Calculated properties

Formula; Space group; Case; Theory; Remark; Result; experimental value
Ga2Al5Sb7; R3m; -; HSE06; -; calculated E_g (direct) 1.293 eV; -
B20 cobalt monosilicide; #198; -; PBE+D3; -; ΔH_f -0.7 eV per atom; formation enthalpy -100.3 kJ/mol
PdAu7; #225; -; r2SCAN; -; "ε_2 at 3 eV excluding the intraband (Drude) term 7.2; ε_2 at 5 eV excluding the intraband (Drude) term 4.9"; -
YMg5Pd2; #71; -; r2SCAN; -; "ε_2 at 3 eV excluding the intraband (Drude) term 5.9; ε_2 at 5 eV excluding the intraband (Drude) term 3.0"; -
Ca7Al10; R-3m; -; r2SCAN; -; N(E_F) 0.31 per eV per atom; -
tetragonal SmSF(001) on top of tetragonal barium titanate (100); -; -; r2SCAN+rVV10 with HSE06 band edges; 4f levels left out; "valence band discontinuity ΔE_v (positive if higher in SmSF) 0.0893 eV; conduction band discontinuity ΔE_c (positive if higher in SmSF) -1.16 eV"; -
NaCrHfS4; #10; -; r2SCAN; -; "calculated minimum direct energy gap 1.68 eV; calculated E_g (with SOC) 1.62 eV"; -
ilmenite-type nickel titanate; -; under 12 GPa pressure; WC; -; magnetic moment 0.4 μ_B/atom; NiTiO3 (R-3) at ambient pressure: saturation moment per atom 0.446 μB (in a saturating field, 1.5 K, pulsed-field magnetisation)
TiMoCu; #129; +1.5% equibiaxial strain in (100), other strain components zero; EAM (force field); -; "strain energy 6.138 meV/atom; half-trace of the in-plane stress tensor (compression negative) 4.146 GPa"; -
TiMoRu2; Fm-3m; (111) surface; PBEsol; -; electron work function 4.0 eV; -
AgIn3P2Se2; #115; 300 K; r2SCAN+rVV10; -; "cubic force at classical thermal amplitudes (% of harmonic) 20; Γ_4ph as a percentage of Γ_total for heat-carrying phonons 35; tunnelling contribution as a percentage of thermal conductivity 6"; -
Sr2CaPd4Bi3; P-4m2; -; r2SCAN+rVV10; -; "EFG V_zz (Sr) 1.79 ×10²¹ V/m²; quadrupole asymmetry parameter for strontium 0.04; Sr quadrupolar coupling constant C_Q (absolute value) 13.2 MHz; highest Sr NQR frequency 2.20 MHz; EFG V_zz (Ca) 2.99 ×10²¹ V/m²; quadrupole asymmetry parameter for calcium 0.00"; -
VAlO3(100) surface; #11; film thickness 19.6 Å; PBEsol; not the ground state; electron work function 4.6 eV; -
monoclinic zinc diarsenide (100) on top of chalcopyrite CaGeN2(001); -; -; r2SCAN+rVV10 with HSE06 band edges; -; "valence band discontinuity ΔE_v (positive if higher in ZnAs2) 0.94 eV; conduction band discontinuity ΔE_c (positive if higher in ZnAs2) -2.19 eV"; -
CaMgPdGa2; #44; -; r2SCAN; -; "number of 4d electrons per palladium atom in filled states 9.5; mean energy of the filled palladium 4d states measured from the Fermi level -3.31 eV; number of 4s electrons per gallium atom in filled states 1.3; mean energy of the filled gallium 4s states measured from the Fermi level -6.28 eV; number of 4p electrons per gallium atom in filled states 2.7; mean energy of the filled gallium 4p states measured from the Fermi level -2.50 eV"; -
a-Si0.53Al0.47O0.94N0.55; -; -; r2SCAN+rVV10; "a learned potential made the glass; this method failed its lab check; its conductivities tend to be low"; "AF thermal conductivity at 100 K 0.491 W m-1 K-1; AF thermal conductivity at 150 K 0.771 W m-1 K-1; AF thermal conductivity at 200 K 0.984 W m-1 K-1; AF thermal conductivity at 250 K 1.14 W m-1 K-1; AF thermal conductivity at 400 K 1.41 W m-1 K-1; AF thermal conductivity at 500 K 1.51 W m-1 K-1"; -
Ta5Mo3; #123; -; r2SCAN; metallic, and in good metals electrons carry most of the heat; "electronic thermal conductivity from the Wiedemann–Franz law at 300 K 63 W m-1 K-1; K/G 3.72; v_l 4.60 km s⁻¹; transverse sound velocity 2.05 km s⁻¹; average speed of sound 2.31 km s⁻¹; θ_Debye 268 K; minimum lattice thermal conductivity κ_min 0.73 W m-1 K-1"; -
Co2Ta9Se6; #189; -; r2SCAN; -; N(E_F) 0.42 per eV per atom; -
Ba4YMn3O12; R-3m; -; r2SCAN+U; -; "root-mean-square displacement of Ba along one axis at 0 K 0.039 Å; root-mean-square displacement of Y along one axis at 0 K 0.034 Å; root-mean-square displacement of Mn along one axis at 0 K 0.037 Å; root-mean-square displacement of O along one axis at 0 K 0.061 Å"; -
Mn3Pd2PtNi6; #12; -; PBEsol; -; "formation energy referenced to the P4/mmm phases of MnPtNi2 and MnPdNi2 -2.532 meV/atom; Voigt-Reuss-Hill Poisson ratio ν_VRH 0.288; v_L (polycrystal) 5.587 km s⁻¹; v_t (polycrystal) 3.049 km s⁻¹; elastic Debye temperature θ_D 441.8 K"; -
delafossite AgRhO2; -; electrons; r2SCAN + SOC; The undoped crystal's own electrons and holes change the coefficient by 10 μV/K or more up to 10¹⁹ per cm³ at 900 K, and the second set's often at heavier doping and lower temperature too. Those values hang on the gap, and on giving electrons and holes the same relaxation time. r2SCAN usually makes a gap too narrow. HSE06 gives these bands a gap of 2.12 eV; "maximum PF/τ at 300 K 18 ×10¹⁰ W/(m K² s); maximum PF/τ at 600 K 50 ×10¹⁰ W/(m K² s); maximum PF/τ at 900 K 89 ×10¹⁰ W/(m K² s)"; -
CaZn2Si2O7·H2O; #41; -; GW (G0W0 from r2SCAN); -; "calculated minimum direct energy gap 6.83 eV; quasiparticle weight at the valence band maximum 0.80; quasiparticle weight at the conduction band minimum 0.86; calculated E_g (with SOC) 6.78 eV; calculated lowest direct energy gap with spin–orbit effects 6.83 eV"; -
Mg3MoO6(10-14) surface; #146; -; r2SCAN; may be polar; surface energy per unit area 1.2 J m-2; -
ZnSb2H4F16; #2; -; r2SCAN+rVV10; -; "electron effective mass along an axis tilted 10 degrees from [011] 0.77 m_e; electron effective mass m_e* at 8° from a 0.81 m_e; conduction-band effective mass at 23° to the b direction 0.88 m_e"; -
Pt3Co7; #38; -; PBEsol; -; mean atomic volume 12 Å³/atom; -
GdAu; #63; -; r2SCAN; -; "average Bader charge of Gd 1.58 e; average Bader charge of Au -1.58 e"; -
a-ZrO2-La2O3-BaO (23.5 mol% La2O3 and 9.9 mol% BaO, balance ZrO2); -; -; r2SCAN+rVV10; a learned potential made the glass; "⟨Z*⟩ of Ba 2.82 e; ⟨Z*⟩ of La 4.19 e; ⟨Z*⟩ of O -2.58 e; ⟨Z*⟩ of Zr 4.93 e"; -
TlPS2Se2; #5; -; r2SCAN; -; "lowest optical phonon frequency at Γ (imaginary shown as negative) 46.34 cm-1; average lattice thermal conductivity at 300 K 1.605 W m-1 K-1; average κ_L at 300 K (isotopically pure) 1.617 W m-1 K-1"; -
RuAu3P3; #14; -; r2SCAN+rVV10; -; "ρ 11.23 g/cc; decomposition energy (negative if stable) 76 meV/atom; cohesive energy (E_coh) 4.38 eV per atom; DOS at the Fermi level 0.18 per eV per atom"; -
SrCoF4; I41/a; -; r2SCAN+U and HSE06; -; ε_s 11; -
PbCuAsO4; #13; -; r2SCAN+U+rVV10; -; "elastic shear modulus 19 GPa; tensile modulus 51 GPa"; -
La3AgAu2; #123; -; r2SCAN; -; density of states at the Fermi level with spin-orbit coupling 0.74 per eV per atom; -